| Formula | Space group | Case | Theory | Remark | Result | lab value |
|---|---|---|---|---|---|---|
| C3H5Cl3MnN2 | C2/c | - | r²SCAN+rVV10 | - | volume 13.0 Å³/atom | volume = 13.42 Å³/atom (100 K, diffraction) |
| Mg8Hf3ZrPb4 | I4/mmm | - | PET-MAD-S 1.6 (machine-learned potential) | - | shear modulus (Hill average) 37.15 GPa; Young's modulus (Hill average) 92.33 GPa; highest zone-centre vibration of the computed cell 284.1 cm⁻¹; energy of mixing from Mg2HfPb and Mg2ZrPb in the P4/mmm structure 0.183 meV/atom; Poisson's ratio (Hill average) 0.243; longitudinal speed of sound in a polycrystal 3.760 km/s | - |
| Sr2Pt4AuSn3 | P-4m2 | - | r2SCAN meta-GGA | - | energy of formation -0.77 eV/atom | - |
| beryllium(0001)/corundum-structured alumina(0001) stack | - | - | r²SCAN+rVV10 | this method failed its lab check | work of separation 1.07 J/m²; work of adhesion (at most twice the metal's surface energy) 1.07 J/m²; contact angle 118 degrees | - |
| Ca5Pd2Bi | I4/mcm | - | r2SCAN meta-GGA | - | elastic constant (C11) 63.9 GPa; elastic constant (C12) 29.1 GPa; elastic constant (C13) 28.8 GPa; elastic constant (C33) 43.7 GPa; elastic constant (C44) 22.7 GPa; elastic constant (C66) 20.0 GPa | - |
| KSr2SbCl8 | P2/m | - | r²SCAN+rVV10 | - | energy of formation -2.14 eV/atom | - |
| Fe3Al5 | P4/mmm | - | DFT-LDA | - | density of states within about 0.4 eV of the Fermi level 0.789 states/eV per atom | - |
| BaCa(BO3)F | Cm | - | r2SCAN meta-GGA | - | elastic constant (C44) 25.2 GPa; elastic constant (C55) 32.5 GPa; elastic constant (C66) 6.4 GPa; elastic constant (C15) -1.7 GPa; elastic constant (C25) -1.4 GPa; elastic constant (C35) 0.4 GPa | - |
| La12Cu6O25 | C2 | - | HSE06 hybrid DFT | - | sizes of the largest moments within atomic spheres (Cu) 0.97 μB; sizes of the largest moments within atomic spheres (O) 0.18 μB | - |
| InGa2Al3Sb6 | P3m1 | at 2 GPa | r2SCAN meta-GGA | - | lowest optical phonon at the zone centre (negative if imaginary) 28.60 cm⁻¹ | - |
| La4InGa2 | R-3m | Si substituting for In, 1 in 4 | HSE06 hybrid DFT | - | substitution energy -0.18 eV | - |
| KH3Cl4 | R-3c | - | HSE06 hybrid DFT | - | calculated least direct gap 7.09 eV; calculated band gap with spin-orbit coupling 7.06 eV | - |
| Pb2CdUO6 | P21/c | holes | r²SCAN+SOC | - | highest power factor over relaxation time (300 K) 9.8 ×10¹⁰ W/(m K² s); highest power factor over relaxation time (600 K) 16 ×10¹⁰ W/(m K² s) | - |
| Zr5FeBi3 | P-62m | - | r2SCAN meta-GGA | - | shear modulus 59.3 GPa; Young's modulus 150 GPa; Poisson ratio 0.26; density 9.54 g/cm³; hydrostatic bulk modulus 106 GPa; universal anisotropy index 0.13 | - |
| Mg2Ge2As3P | C2 | - | r²SCAN, averaged at 300 K, over all directions | - | mean hole mass 0.40 mₑ | - |
| Li3Ti4O8 | P-4m2 | - | r2SCAN meta-GGA | - | shear modulus 115 GPa; Young's modulus 281 GPa | - |